Calculated properties

crystal, symmetry, case, method, volume [Å³ per atom], experimental value
RaSeCl, Immm, -, r²SCAN+rVV10, 36, -
NaLi4Pa3Se8, #166, -, DFT (r2SCAN), 24, -
MgZn3S3Se, #38, -, optB88-vdW, 22, -
CdTiSO6, #149, -, PET-OMAD-S+D3(BJ) (machine-learned potential), 11, -
Lu3ScIn4, #139, -, DFT (r2SCAN), 24, -
InAlPb2, #123, -, PET-MAD-S 1.6 (machine-learned potential), 27, -
K2Pb3I8, #12, -, r²SCAN+rVV10, 46, -
LiFeVSe3, #11, -, DFT (r2SCAN), 19, -
InCmCl6, #5, -, r²SCAN+rVV10, 29, -
Pt9Al2Sn, #164, -, HISS, 15, -
CdAs2, #98, -, DFT (LDA), 24, -
BaSrCuS3, #63, -, r²SCAN+rVV10, 25, -
ScAs, #194, -, DFT (r2SCAN), 21, ScAs (Fm-3m): volume = 20.39 Å³/atom (diffraction)
C10H14Cl2N2O2Pd, #2, -, r²SCAN+rVV10, 10, "volume = 10.89 Å³/atom (296 K, diffraction)"
InGaTe3, #36, +1.5% uniaxial strain parallel to [100], PET-MAD-S 1.6+D3(BJ) (machine-learned potential), 32, -
IrGe, #62, -, DFT (r2SCAN), 16, volume = 15.37 Å³/atom (diffraction)